vdW-DF3-opt2 run on anti-CdCl2-type caesium oxide finished: V/N = 32.3 Å³/atom [measured: volume = 33.10 Å³/atom (diffraction)]
r2SCAN+rVV10 run on Ga5Te6Cl3 in Pm, monoclinic finished: calculated density = 4.39 g/cm³, energy relative to competing phases = 29 meV per atom, energy of cohesion = 3.11 eV atom⁻¹
DFT (PBE) run on Ni8P in I4/mmm, tetragonal finished: magnetization M = 0.29 Bohr magnetons per atom
BEEF-vdW run on AgBa2PF2 in P6_3/mmc, hexagonal finished: formation energy from the elements = -2.31 eV atom⁻¹
r2SCAN+rVV10 run on B2 potassium bromide finished: V/N = 30.4 Å³/atom [measured: KBr (Fm-3m): volume = 35.69 Å³/atom (diffraction)]
DFT (r2SCAN) run on Zr2Os2Rh3B4 in Fmmm, orthorhombic finished: calculated density = 10.62 g/cm³, energy relative to competing phases = 164 meV per atom, energy of cohesion = 6.81 eV atom⁻¹, density of states at the Fermi level = 0.48 per eV per atom
PBEsol+D3(BJ) run on cubic indium phosphide in F-43m, cubic, (111) plane strained biaxially by +1.5% finished: calculated lowest direct bandgap = 0.507 eV [measured: unstrained InP (F-43m): band gap = 1.42 eV (Varshni fit to 0 K)]
DFT (PBE) run on copper indium diselenide in R-3m, rhombohedral finished: calculated electronic band gap = 0.00 eV [measured: CuInSe2 (phase not stated): band gap = 1.04 eV (bulk material)]
r2SCAN+rVV10 run on mercuric bromide in P-3m1, trigonal finished: formation energy from the elements = -0.52 eV atom⁻¹ [measured: HgBr2 (Cmc21): formation enthalpy = -0.588 eV/atom (298 K)]
r2SCAN+rVV10 run on yttrium orthoaluminate in R-3c, rhombohedral finished: calculated density = 5.43 g/cm³, energy relative to competing phases = 24 meV per atom, energy of cohesion = 7.00 eV atom⁻¹ [measured: YAlO3 (perovskite, Pnma): density = 5.37 g/cm³ (single crystal)]
MACE-MPA-0+D3(BJ) (machine-learned potential) run on SnSSe in P21/m, sheet, 2 layers finished: energy of cleavage = 0.37 J m-2
DFT (PBEsol) run on BiSb in R3m finished: V/N = 32.1 Å³/atom
DFT (r2SCAN) run on LiBaIn3 in I-4m2, tetragonal finished: width of the hyperbolic energy window = 0.00 eV, chroma = 2, L* = 78, colour coordinate a* = -1, b* color value (+ yellow, − blue) = 1, smallest principal value of ħω_p = 3.95 eV
DFT (r2SCAN) run on BaZnGe in P6_3/mmc, hexagonal finished: calculated density = 5.52 g/cm³, energy relative to competing phases = -51 meV per atom, energy of cohesion = 3.06 eV atom⁻¹, density of states at the Fermi level = 0.17 per eV per atom
r2SCAN+rVV10 run on RbYS4 in P4/nbm, tetragonal finished: calculated density = 3.50 g/cm³, energy relative to competing phases = -4 meV per atom, energy of cohesion = 4.37 eV atom⁻¹
DFT (PBEsol) run on BaZnS2 in Pnma, orthorhombic finished: magnetization M = 0.00 Bohr magnetons per atom